Calculated properties

r2SCAN meta-GGA predicts that rhombohedral Cs$_{2}$Ni$_{3}$HfTe$_{6}$ in R-3m has a bulk modulus of 19 GPa. DD-RSH-CAM gives a Ti$_\text{Zr}$ center in monoclinic Zr$_{5}$Ti$_{7}$O$_{24}$ in Pc (2a (0, 0.08, 0)) (remark: further charges may be stable) a transition level above valence band (+2/0) of 1.42 eV and a transition level below conduction band (+2/0) of 4.37 eV. r2SCAN+D3(BJ) gives monoclinic ScPS$_{2}$Se$_{2}$ in C2 (remark: without LO-TO splitting) a highest zone-center phonon of 571 cm-1. r2SCAN+rVV10 gives AgAl5Te8 in F-43m a bulk modulus of 56 GPa. r2SCAN+DMFT at 600 K gives orthorhombic FeOBr in Pmmn (double counting: following, kelvin: 600) a magnetic ions' share of the states at the poorer edge of the gap by DMFT, taken as 0 if there is no gap or a wide band sets it of 36 %. r2SCAN with HSE06's opening gives amorphous SiO2/largely crystalline HfO2 with an oxide layer of 75% Sn and 25% Sc (remark: a learned potential made the glass) a calculated slab gap of 3.867 eV. r2SCAN+rVV10 gives a V$_\text{Cd}^{0}$ center in tetragonal MgCdGe$_{2}$As$_{4}$ in I-4 (Cd-rich growth conditions) a formation energy of 2.3 eV. r2SCAN meta-GGA gives TmMnSi in Pnma a density of 7.63 g/cm³, an energy above competing phases of -11 meV/atom and a states at Fermi level of 0.75 per eV per atom. r2SCAN+U predicts that monoclinic ZnMnP$_{2}$O$_{7}$ in P2$_{1}$/c (at T = 600 K) has a cubic forces at classical thermal displacements percent of harmonic of 19, a four phonon percent of heat carrying phonons scattering of 24 and a tunnelling percent of conductivity of 44. r2SCAN meta-GGA gives monoclinic Zr$_{2}$Ni$_{3}$Al$_{9}$ in C2/c a states at the Fermi level per eV per atom of its element (Zr 4d) of 1.05, a states at the Fermi level per eV per atom of its element (Ni 3d) of 0.36 and a states at the Fermi level per eV per atom of its element (Al 3p) of 0.17. HSE06 hybrid DFT predicts that rhombohedral Ga$_{3}$B$_{2}$NP$_{4}$ in R3m has an electron effective mass of 0.23 m_e. AM05 predicts that hexagonal HfZrSbAs in P6$_{3}$mc has a calculated band gap of 0.0 eV. r2SCAN+D3(BJ)-ATM predicts that monoclinic LiH$_{4}$PCO$_{3}$ in P2$_{1}$/c (+2.4% [010] uniaxial strain, lateral dimensions fixed) has a calculated smallest direct gap of 6.586 eV. r2SCAN meta-GGA predicts that orthorhombic VNi in Pmma has a largest spin moment within a sphere of 0.96 μB. r2SCAN meta-GGA gives Nb4WMo in Cmmm an elastic constant (C44) of 30.4 GPa, an elastic constant (C55) of 89.0 GPa and an elastic constant (C66) of 30.0 GPa. r2SCAN+U gives the (120) surface of orthorhombic YFeO3 in Pnma a surface energy of 1.5 J/m2. r2SCAN+rVV10 gives Ti2CBi in Pmmn a states at the Fermi level per eV per atom of its element (Ti 3d) of 0.54, a states at the Fermi level per eV per atom of its element (C 2p) of 0.047, a states at the Fermi level per eV per atom of its element (Bi 6s) of 0.026 and a states at the Fermi level per eV per atom of its element (Bi 6p) of 0.23. r2SCAN+D4 predicts that SiS in Pnma has a density of 2.24 g/cm³ and an energy above competing phases of 76 meV/atom. When SiS (phase not stated) is measured, the density is 1.85 g/cm³. r2SCAN+SOC gives holes in the valence band of monoclinic Sn$_{2}$SeS$_{3}$ in Cm (remark: The undoped crystal's own electrons and holes change the coefficient by 10 μV/K or more up to 10¹⁸ per cm³ at 900 K, and the second set's often at heavier doping and lower temperature too. Those values hang on the gap, and on giving electrons and holes the same relaxation time. r2SCAN usually makes a gap too narrow. HSE06 gives these bands a gap of 1.79 eV) a Seebeck coefficient at 600 K (doping 1e+18 per cm³) of 725 μV/K, a Seebeck coefficient at 600 K (doping 1e+19 per cm³) of 527 μV/K, a Seebeck coefficient at 600 K (doping 1e+20 per cm³) of 331 μV/K and a Seebeck coefficient at 600 K (doping 1e+21 per cm³) of 149 μV/K. r2SCAN meta-GGA gives tetragonal Mg$_{2}$AgAu$_{3}$ in P4/mmm an electrons per atom (filled shells, Ag 4d) of 9.9, a band centre from the Fermi level (filled shells, Ag 4d) of -4.63 eV, an electrons per atom (filled shells, Au 5d) of 9.8 and a band centre from the Fermi level (filled shells, Au 5d) of -4.79 eV. r2SCAN meta-GGA predicts that tetragonal Li$_{2}$AgZrF$_{8}$ in I-4 has a formation energy of -3.1 eV/atom. DFT (PBEsol) gives Mg substituting for Zn (site 2 of 2) in CaZn in P63/mmc (1 in 16) a substitution energy of 0.8 eV. r2SCAN meta-GGA predicts that tetragonal La$_{2}$CoLiC in P4/mmm has a density of states within about 0.2 eV of the Fermi level of 0.525 states/eV per atom, a shear modulus (Hill average) of 38.99 GPa, a Young's modulus (Hill average) of 99.98 GPa, an elastic constant C11 of 153.0 GPa, an elastic constant C12 of 27.36 GPa and an elastic constant C13 of 23.14 GPa. r2SCAN meta-GGA gives hexagonal Mn$_{3}$SnGe$_{2}$ in P6/mmm a volume of 16 Å³/atom. DFT (PBE) predicts that wittichenite (BiCu$_{3}$S$_{3}$) has a lattice constant a of 6.898 Å, a lattice constant b of 7.720 Å and a lattice constant c of 10.398 Å. In the lab, it shows a = 6.716, b = 7.723, c = 10.395 Å (diffraction, on the paper's own axes). r2SCAN+SOC gives electrons in the conduction band of rhombohedral Ge$_{3}$As$_{2}$Se$_{6}$ in R-3m (remark: The undoped crystal's own electrons and holes change the coefficient by 10 μV/K or more up to 10¹⁹ per cm³ at 600 K and up to 10²⁰ at 900 K, and the second set's often at heavier doping and lower temperature too. Those values, of which some even have their sign reversed, hang on the gap, and on giving electrons and holes the same relaxation time. r2SCAN usually makes a gap too narrow. HSE06 gives these bands a gap of 0.54 eV) a Seebeck coefficient at 300 K (doping 1e+18 per cm³) of -509 μV/K, a Seebeck coefficient at 300 K (doping 1e+19 per cm³) of -314 μV/K, a Seebeck coefficient at 300 K (doping 1e+20 per cm³) of -120 μV/K and a Seebeck coefficient at 300 K (doping 1e+21 per cm³) of -51 μV/K. r2SCAN meta-GGA gives o-LiBH$_{4}$ a bulk over shear modulus of 3.01, a longitudinal sound speed of 5.57 km/s, a transverse sound speed of 2.67 km/s, a mean sound speed of 3.01 km/s, a Debye temperature of 437 K and a minimum lattice thermal conductivity of 1.5 W/(m K). r2SCAN meta-GGA gives PuH2CP2O6 in C2/m a bulk modulus of 49 GPa. r2SCAN+rVV10 with HSE06 band edges gives interstitial H in SrCa2Se3 in P-3m1 (in the growth that favours it most) a formation energy with Fermi level at valence band top (charge +1) of 0.60 eV, a formation energy with Fermi level at valence band top (charge 0) of 2.54 eV and a formation energy with Fermi level at valence band top (charge -1) of 3.72 eV. r2SCAN meta-GGA gives trigonal Sr$_{3}$Ir$_{2}$H$_{12}$ in P-3m1 a formation energy of -0.7 eV/atom. DFT (PBEsol) predicts that ZrSnSe2S2 in P-4 (at 4.5 GPa) has a volume of 24 Å³/atom. DFT (PBEsol) predicts that YCu4Al2 in I4/mmm has a resistivity at 300 K of 15 μΩ cm.